Computed values

Compound; Symmetry; System; Functional; Remark; Result; measured
La3Mg3IrPt2; P-62m; -; DFT-r2SCAN; -; "absolute value of the nuclear quadrupole coupling constant of magnesium 4.78 MHz; highest Mg NQR frequency 1.41 MHz"; -
FeAm3O6; Cmc2_1; -; DFT-HSE06; -; "largest absolute integrated magnetization in any Am atomic sphere 5.40 μ_B; largest absolute integrated magnetization in any Fe atomic sphere 3.73 μ_B; largest absolute integrated magnetization in any O atomic sphere 0.21 μ_B"; -
Ta3VCr8; P3m1; -; DFT-r2SCAN; -; g(E_F) 0.83 per eV per atom; -
IrO3; R-3c; 193Ir Mössbauer spectrum; DFT-r2SCAN; -; Ir isomer shift δ (vs. Ir metal) 0.58 mm/s; -
CuAu6In; Amm2; -; DFT-r2SCAN; -; theoretical electronic band gap E_g with SOC included 0.00 eV; -
β-gallium(II) sulfide; P6_3/mmc; -; HSEsol; -; Debye temperature (Θ_D) 239 K; Debye temperature 215 K (hexagonal)
HfAuZn; P6_3/mmc; -; DFT-r2SCAN; -; "free-carrier plasma energy without interband screening 4.93 eV; unscreened plasma energy (minimum over polarisation directions) 4.15 eV; lowest bulk plasmon energy 13.19 eV; percentage of solar radiation absorbed by an opaque slab 43 %; visible transmittance T_vis at a film thickness of 10 nm 26 %; hyperbolic bandwidth 0.00 eV"; -
Sn5SSe3Te; I4mm; -2% uniaxial strain along [001]; HSE03; doubtful: the gap is so narrow that the bands may be crossed or inverted; theoretical band gap 0.05 eV; -
β-germanium(IV) sulfide; P2_1/c; -; r²SCAN+rVV10; -; conduction-band effective mass 0.90 m_e; -
Ba2CaSb2; Ibam; -; r²SCAN+rVV10; -; "ratio of bulk to shear moduli (K/G) 2.36; longitudinal elastic wave velocity (v_l) 3.24 km/s; transverse elastic wave velocity v_t 1.69 km/s; Debye sound velocity v_D 1.89 km/s; Debye temperature (Θ_D) 162 K; κ_L,min 0.31 W m-1 K-1"; -
RuIrO4; I41md; (100) surface, 9.5 Å film; PBEsol+DMFT; -; "largest long-lived d-shell local moment in the paramagnetic state 1.284 μ_B; largest instantaneous d-shell magnetic moment 2.009 μ_B"; -
Ag2SiS3; P2_1/c; -; DFT-PBEsol; -; heat of formation -0.38 eV atom⁻¹; -
RbCl (100) (Fm-3m) on SrSe (100) (Fm-3m); -; -; r²SCAN+rVV10; -; "work per unit area to separate the interface into two free surfaces 0.578 J/m2; minimum atom–atom distance between film and substrate 3.11 Å; interfacial dipole shift -1.41 eV"; -
Al4NP3; R3m; -; optB88-vdW; -; conduction-band effective mass 0.20 m_e; -
RuS2 (100) (Pa-3) on top of ZrO2 (001) (P4_2/nmc); -; -; r²SCAN+rVV10 with HSE06 band edges; -; "VBO (RuS2 relative to ZrO2) 2.39 eV; CBO (RuS2 relative to ZrO2) -1.56 eV"; -
Zr2Ir4P3; P-62m; -; DFT-r2SCAN; -; "plasma frequency ω_p 1.12 eV; Fermi-surface rms average of v_F 2.15 ×10⁵ m/s; interconnect figure of merit ρλ 90.4 ×10⁻¹⁶ Ω m²; minimum plasma frequency 0.92 eV; maximum plasma frequency 1.21 eV; ρ_0λ along the best axis 79.5 ×10⁻¹⁶ Ω m²"; -
Mo3S3I; R-3; S_i⁰ defect, vs. pure elements, 28 atoms/cell; DFT-r2SCAN; -; E_form 2.05 eV; -
MoSiC2; P-4m2; under 7.5 GPa pressure; AM05; -; volume 11.2 Å3/atom; -
Mg2Ni3Ge; R-3m; -; DFT-HSE06; -; theoretical band gap 0.00 eV; -
NaLi2CuBr4; I-42m; Br vacancy, in equilibrium with the phases into which the crystal would decompose; r²SCAN+rVV10 with HSE06 band edges; further charges may be stable; formation energy with the Fermi level at midgap 2.55 eV; -
ScMgCuGa; F-43m; -; DFT-r2SCAN; -; "scandium 3d density of states at the Fermi energy per eV per scandium atom 0.61; copper 3d density of states at the Fermi energy per eV per copper atom 0.069; gallium 4s density of states at the Fermi energy per eV per gallium atom 0.014; gallium 4p density of states at the Fermi energy per eV per gallium atom 0.29"; -
Zr2Ni2In (110); P4/mbm; outermost layer Zr, subsurface Ni; DFT-r2SCAN; -; vacuum work function 3.51 eV; -
barium iodate; C2/c; -; DFT-HSE06; -; "theoretical smallest valence-to-conduction band separation at the same k-point 5.12 eV; theoretical electronic band gap E_g with SOC included 4.98 eV; theoretical smallest direct gap including spin–orbit coupling (SOC) 5.07 eV"; -
calcium zinc oxysulfide; P6_3mc; Ag_Zn defect; r²SCAN, against HSE06's band edges; -; "E_A − E_V 1.16 eV; ionisation energy of the defect's deepest level with respect to the closer band edge 1.16 eV; defect PL peak position 2.39 eV; classical energy barrier to non-radiative capture at the defect 2.93 eV"; -
Mg7Be8PbSn16P32; P-4; -; r²SCANh; -; theoretical band gap 0.51 eV; -
Nb3W2Mo2; R-3m; -; DFT-r2SCAN; -; "modulus of rigidity 92.2 GPa; Young's modulus 246 GPa; Poisson ratio (ν) 0.33; D_calc 12 g cm⁻³; K 244 GPa; universal anisotropy 0.49"; -
NiTa2F12; P-1; -; r²SCAN+U+rVV10; -; heat of formation -3.26 eV atom⁻¹; -
LiYbW2O8; P2/c; -; r²SCAN+D4; -; volume 11.8 Å3/atom; volume 11.82 Å³/atom (diffraction)
monoclinic copper germanium sulfide; -; Mg_Cu defect, at (0, 0.08, 0) on Wyckoff site 4a, growth optimized to form this defect; r²SCAN with HSE06 band edges; further charges may be stable; "defect formation energy ΔH_D,q (q = +1, E_F = E_V) 0.23 eV; defect formation energy ΔH_D,q (q = -1, E_F = E_V) 2.78 eV"; -
cubic zinc hexafluorozirconate; -; -; DFT-r2SCAN; -; "per-atom electron population of the occupied Zn(3d) states 10; band center ε_3d − E_VBM of occupied Zn states -2.11 eV; per-atom electron population of the occupied Zr(4d) states 1.5; band center ε_4d − E_VBM of occupied Zr states -3.07 eV; per-atom electron population of the occupied F(2p) states 5.6; band center ε_2p − E_VBM of occupied F states -2.14 eV"; -
germanium; -; Au hopping between interstitial positions, diamond-cubic, q=+1; RPA+ on r²SCAN's orbitals; -; ΔE_m for three-dimensional migration 0.19 eV; -
NbN (100) (Fm-3m) on C (100) (Fd-3m); -; -; r²SCAN+rVV10; -; "minimum atom–atom distance between film and substrate 1.51 Å; interfacial dipole shift -3.01 eV"; -